First-principles data

compound  space group  system  theory  remark  result  experimental value
spinel Cu2GeO4  I41/amd  -  r²SCAN+U  -  largest site-resolved magnetic moment 0.71 μ_B; spontaneous magnetization 0.00 T; ferromagnetic stabilization energy relative to the lowest competing magnetic order -13 meV per magnetic atom  ordered moment 0.89 μB (for Cu, roughly, at 2 K, by neutron diffraction, on a powder)
CdLa3O  Pm-3m  +2% uniaxial strain along [110], other dimensions held  r²SCAN+D3(BJ)  doubtful  N(E) within ~0.2 eV of EF 0.624 states/eV per atom  -
AuPS2  Pm  -  r²SCAN+rVV10 and r²SCAN  -  maximum longitudinal piezoelectric coefficient e33* 0.26 C/m2; longitudinal piezoelectric d constant maximised over direction 28.0 pC/N; maximum shear piezoelectric coefficient d 71.7 pC/N; absolute value of the hydrostatic piezoelectric modulus dh 3.1 pC/N; effective g33 along the optimum direction 263 mV m/N; max. coupling kt² 1.4 %  -
δ-Ni2Al3 (0001)  P-3m1  top layer Al, then Ni  DFT (r2SCAN)  -  specific surface energy 1.86 J/m²  -
Mg2Be3S4Se  Imm2  -  PET-OMAD-S (machine-learned potential)  without LO-TO splitting  ω_max(Γ) 592 cm-1  -
Ca2CuZn2Sb3  P6_3/mmc  -  r²SCAN+rVV10  -  distance between the nearest copper and antimony atoms 2.55 angstrom; distance between the nearest zinc and antimony atoms 2.68 angstrom; distance between the nearest calcium and antimony atoms 3.19 angstrom  -
CoAl6  Cmcm  (111) surface, ending in Al over Al, Al and Al  DFT (r2SCAN)  -  specific surface energy 0.96 J/m²  -
Hf2PtAs  P21/m  -  DFT (r2SCAN)  -  plasma frequency 3.26 eV; √⟨v_F²⟩ 4.50 ×10⁵ m/s; electrical resistivity times electron MFP 22.5 ×10⁻¹⁶ Ω m²; minimum plasma energy ħω_p 2.34 eV; largest principal plasma frequency 4.32 eV; ρλ product along the best axis 13.4 ×10⁻¹⁶ Ω m²  -
CaTa2Al4  I4/mmm  -  DFT (r2SCAN)  -  abs. cross section per particle volume (small sphere in water, 400–700 nm) 16 μm²/μm³; abs. cross section per particle volume (small sphere in water, 700–1350 nm) 6.3 μm²/μm³  -
Ba2RuF8 (20-1)  C2/m  top layer F, then F and Ba  DFT (r2SCAN)  -  local magnetic moment of the topmost Ru atoms 1.10 μ_B  -
a-La0.6Ga0.4O1.5 in contact with 1L-WS2  -  -  dielectric-dependent PBE0  a learned potential made the glass; this method failed its lab check  computed insulator bandgap Eg 5.360 eV  -
Sc2CuGa3  Pmm2  -  DFT (r2SCAN)  -  distance between the nearest copper and gallium atoms 2.40 angstrom; shortest Ga–Ga bond length 2.50 angstrom; distance between the nearest scandium and gallium atoms 2.87 angstrom; distance between the nearest scandium and copper atoms 2.91 angstrom  -
orthorhombic silicon disulfide  -  -3% biaxial strain in the (010) plane  RS-DDH  -  extinction coefficient k at 589 nm 0.000  -
C8H24N4O20P4  P-1  -  r²SCAN+rVV10  -  effective mass of holes at an angle of 3° to [011] 28 m_e  -
SrSi2  P4332  (110) surface, ending in 2 Si over SrSi2  DFT (r2SCAN)  -  perpendicular relaxation of the outermost silicon atoms away from the slab's central plane -0.14 angstrom  -
MgPb3Se2Te2  R3m  -3% biaxial strain in the (10-10) plane  DFT (r2SCAN)  -  volume 29.6 Å3/atom  -